SrYAgTe3 (Pnma) was studied in r2SCAN+rVV10, where its mean phonon frequency (Ag) equals 80 cm-1, its mean phonon frequency (Sr) equals 97 cm-1, its mean phonon frequency (Y) equals 131 cm-1 and its mean phonon frequency (Te) equals 100 cm-1. a Mo0.25W0.75Te2/WTeSe heterobilayer was studied in r2SCAN+rVV10 with HSE06 band edges (remark: this method failed a lab check: barrier for holes), where its hole barrier from the lower sheet into the upper equals -0.526 eV. Within HSE06 with r2SCAN's spin-orbit shift, a ZrS2/SiH heterobilayer (remark: unreliable, as it has next to no gap) is found to have a calculated lower sheet's gap of 2.91 eV and a calculated upper sheet's gap of 1.98 eV. Within LDA, CaAl2As2 (P63/mmc) is found to have a calculated smallest direct gap of 0.879 eV. CsPuCl6 (P-31c) was studied in r2SCAN+rVV10 (remark: has imaginary modes; without LO-TO splitting), where its highest zone-center phonon equals 331 cm⁻¹. Within r²SCAN, Y2Ni4Ge3Si (P-4m2) (remark: metallic, and in good metals electrons carry most of the heat) is found to have a bulk over shear modulus of 2.27, a longitudinal sound speed of 5.58 km/s, a transverse sound speed of 2.94 km/s, a mean sound speed of 3.28 km/s, a Debye temperature of 393 K and a minimum lattice thermal conductivity of 1.0 W/(m K). The point defect V_H⁰ in LuHCl (R-3m) (H-rich chemical potentials) was studied in r2SCAN+rVV10, where its formation energy equals 0.70 eV. Within r²SCAN, GaTiTaO6 (P42nm) is found to have an energy above hull of 24 meV/atom, a cohesive energy of 6.49 eV/atom, a density of 6.81 g/cm³ and a formation energy with spin-orbit coupling of -2.875 eV/atom. Mg5Ag6Sn (Cmmm) was studied in r²SCAN, where its mean Bader charge (Mg) equals 1.56 e, its mean Bader charge (Ag) equals -1.26 e and its mean Bader charge (Sn) equals -0.25 e. Within r2SCAN with HSE06 band edges, the point defect C_O in Y(SeO3)F (P21/m) (crystallographic site 2e, x/a = 0.08, y/b = 0.25, z/c = 0.48) (remark: further charges may be stable) is found to have a zero phonon line (electron capture at charge +1) of 4.29 eV, a relaxation energy (electron capture at charge +1) of 1.13 eV, a mean phonon energy (electron capture at charge +1) of 58 meV, a lower bound on the Huang Rhys factor (electron capture at charge +1) of 19.5, a classical barrier to nonradiative capture (electron capture at charge +1) of 2.21 eV and an emission peak if radiative (electron capture at charge +1) of 3.16 eV. Rh2As (Pnma) was studied in r²SCAN, where its interband ε2 (3 eV) equals 16 and its interband ε2 (5 eV) equals 9.5. Within r²SCAN, Ta2O3(TeO3)2 (P21/c) is found to have a hole mass (along b) of 5.4 m_e, a hole mass (at 20° from a) of 14 m_e and a hole mass (at 5° from [101]) of 21 m_e. HfSSe (P3m1) (+2% biaxial strain parallel to (0001)) was studied in r2SCAN+D3(BJ), where its lowest optical phonon at the zone centre (negative if imaginary) equals 14.24 cm⁻¹. NiSnS (P213) was studied in r²SCAN, where its states at Fermi level with spin-orbit coupling equals 0.10 per eV per atom. perovskite YCrO3(100) on top of rhombohedral B6P(10-11) was studied in r2SCAN+rVV10 with HSE06 band edges, where its valence offset (film less substrate) equals -1.52 eV and its conduction offset (film less substrate) equals -0.292 eV. Within r²SCAN, Pt3Pd (Pm-3m) (remark: doubtful) is found to have a phonon-limited resistivity at 300 K of 10.8 μΩ cm. chalcopyrite cadmium silicon diarsenide (I-42d) was studied in Boltzmann equation in the hybrid HSE06, where its share of the lattice thermal conductivity that is tunnelling between modes at 300 K by the Boltzmann equation in HSE06 equals 1.35 %, its ratio of the best direction's lattice thermal conductivity to the worst's at 300 K by the Boltzmann equation in HSE06 equals 1.10, its lattice thermal conductivity in its worst direction at 300 K by the Boltzmann equation in HSE06 equals 7.93 W/(m K), its mean width of the phonons, as a share of their frequency, in HSE06 at 300 K equals 0.9 % and its mean lattice thermal conductivity at 300 K by the Boltzmann equation in HSE06 equals 8.45 W/(m K). The point defect V_Si⁰ in Ti3Cr2Si3 (P63/mcm) (32-atom supercell, referenced to the pure elements) was studied in HSE (remark: doubtful: it includes the strain energy of another functional's geometry), where its formation energy equals 3.71 eV. Within r²SCAN, CaAl2C2 (P63/mmc) is found to have a calculated least direct gap of 1.63 eV. Ti3Fe2Ag (P4/mmm) was studied in r²SCAN, where its field gradient Vzz (Fe) equals 0.31 ×10²¹ V/m², its field gradient's asymmetry (Fe) equals 0.00, its field gradient Vzz (Ag) equals -3.97 ×10²¹ V/m² and its field gradient's asymmetry (Ag) equals 0.00. Within revTPSS, orthorhombic lanthanum scandium oxide (Pnma) is found to have a volume of 13.3 Å³ per atom. Measurements on LaScO3 (Pnma) find a volume of 13.31 Å³/atom (diffraction). Rb3KMg2Cl8 (P-3m1) was studied in r2SCAN+rVV10, where its volume equals 31.8 Å³ per atom. Within r²SCAN, Mg3PtAu2Ga3 (P-62m) is found to have a shear modulus of 30.3 GPa, a Young's modulus of 82.0 GPa, a Poisson ratio of 0.35, a density of 9.24 g/cm³, a hydrostatic bulk modulus of 87.0 GPa and a universal anisotropy index of 1.2. LaMgFeAl2 (P4/mmm) was studied in r²SCAN, where its bulk modulus equals 63 GPa. Within GGA-PBEsol, Fe2Co (P-3m1) (-3% biaxial strain parallel to (0001)) is found to have a volume of 10.6 Å³ per atom. Within r²SCAN, MgTiIrAl (F-43m) is found to have a hole mass (harmonic mean over directions) of 0.791 m_e, a shear modulus (Hill average) of 80.68 GPa, a Young's modulus (Hill average) of 207.6 GPa, an elastic constant C11 of 217.3 GPa and an elastic constant C12 of 134.2 GPa. The point defect Be_B in Sr7Zr(BO3)6 (R-3) was studied in HSE, where its transition level above valence band (+1/0) equals 0.91 eV, its transition level below conduction band (+1/0) equals 4.95 eV, its transition level above valence band (0/-1) equals 1.38 eV and its transition level below conduction band (0/-1) equals 4.48 eV. Bi2MnF8 (C2/m) was studied in HSE, where its calculated band gap equals 5.08 eV. The point defect Sn_In in monoclinic double perovskite Sr2InNbO6 was studied in r2SCAN with HSE06 band edges, where its emission width at 300 K (hole capture at charge 0) equals 0.64 eV. The point defect V_Cd⁰ (site 1 of 2) in PbCd2Se3 (C2/c) (36-atom supercell, referenced to the pure elements) was studied in r2SCAN+SOC (remark: doubtful: it includes the strain energy of another functional's geometry), where its formation energy equals 2.00 eV. Within r²SCAN, PtAg (P4/mmm) is found to have a calculated band gap of 0.00 eV. Within r²SCAN, Y6CuS5 (C2/m) is found to have a plasma frequency of 2.48 eV, a rms Fermi velocity of 3.77 ×10⁵ m/s, a resistivity times mean free path of 33.3 ×10⁻¹⁶ Ω m², a lowest plasma frequency of 2.23 eV, a highest plasma frequency of 2.69 eV and a resistivity times mean free path along best axis of 28.1 ×10⁻¹⁶ Ω m².